Calculations on the (0 0 1) face of orthorhombic Ba2La2Co4O11 [Pmmm] (Co2O3-terminated, with 2 O beneath, from the bulk band edges) with r2SCAN yield a surface ionization potential (IP) of 5.52 eV. With r2SCAN, we obtain for orthorhombic LaPdCu2Ga2 [Cmmm] a real relative permittivity (n² − k²) at 633 nm of -5.5 and an imaginary part of the relative permittivity at 633 nm of 14. With r2SCAN + spin-orbit coupling, we obtain for orthorhombic CaIrIn4 [Pmma] (remark: The undoped crystal's own electrons and holes change the coefficient by 10 μV/K or more up to 10²¹ per cm³ at 300 K, up to 10²¹ at 600 K and up to 10²¹ at 900 K, and the second set's often at heavier doping and lower temperature too. Those values, of which some even have their sign reversed, hang on the overlap, and on giving electrons and holes the same relaxation time. HSE06 gives these bands no gap) an undoped c-axis Seebeck coefficient at room temperature of -1 μV K⁻¹, an undoped c-axis Seebeck coefficient at 600 K of -1 μV K⁻¹ and an undoped c-axis Seebeck coefficient at 900 K of -2 μV K⁻¹. With HSE06, we obtain for tetragonal YTeI [P4/nmm] a calculated Eg^dir of 1.792 eV. With r2SCAN, we obtain for rhombohedral BaAu3Si [R3m] a real relative permittivity (n² − k²) at 633 nm of -5.2 and an imaginary part of the relative permittivity at 633 nm of 12. With r2SCAN+rVV10 with HSE06 band edges, we obtain for monolayer InSe on NiTe2 (remark: this method failed a lab check: a barrier's change between two contacts, against spectra) an electron injection barrier of 0.521 eV and a hole injection barrier of 1.891 eV. Calculations on Pt2As [C2/m] with r2SCAN yield a Drude plasma frequency of 5.15 eV, a Fermi velocity vF (rms) of 6.08 ×10⁵ m/s, a bulk resistivity × electron mean free path of 12.5 ×10⁻¹⁶ Ω m², a lowest plasma frequency ωp of 4.13 eV, a maximum plasma frequency of 5.92 eV and a ρ0λ along the best axis of 9.78 ×10⁻¹⁶ Ω m². Calculations on tetragonal scheelite BiVO4 with r2SCAN yield an elastic stiffness constant C11 of 206 GPa, an elastic stiffness constant C12 of 135 GPa, an elastic stiffness constant C13 of 96.2 GPa, an elastic stiffness constant C33 of 176 GPa, an elastic stiffness constant C44 of 42.4 GPa and an elastic stiffness constant C66 of 73.1 GPa. Calculations on Rh3Sn [I4/mmm] with r2SCAN yield a modulus of elasticity in shear of 98 GPa and an elastic modulus (E) of 256 GPa. Calculations on monoclinic Mg2PtGe [P21/m] with r2SCAN yield an EFG Vzz (Ge) of 8.99 ×10²¹ V/m², a (Vxx − Vyy)/Vzz at the Ge site of 0.30, a Ge quadrupolar coupling constant CQ (absolute value) of 42.6 MHz and a highest pure quadrupole resonance frequency of germanium of 7.05 MHz. Calculations on orthorhombic Ca3Sn2O7 [Cmc21] with a hybrid's calculation of manganese's light (HSE06 ΔSCF on r2SCAN+U's structure, scaled to measurement) yield a photon energy of Mn(II) emission of 2.113 eV. With optB88-vdW, we obtain for CoSi2 [I4/mcm] (remark: without LO-TO splitting) a highest Γ-point phonon frequency of 404 cm^-1. Calculations on CuRuO3 [P-1] with r2SCAN yield a density of 6.46 g/cm^3. With HSE06, we obtain for orthorhombic In2VCl5 [Imm2] a calculated bandgap of 2.04 eV. With r2SCAN, we obtain for cubic LiZrNiAl [F-43m] a hull distance of 0.0 meV per atom, an E_coh of 4.40 eV/atom and a density of 5.31 g/cm^3. With vdW-DF3-opt2, we obtain for trigonal MgZn5Se2Te4 [P3m1] (ε = +2.25% along [1-100], all other strain components zero) a calculated bandgap of 0.53 eV.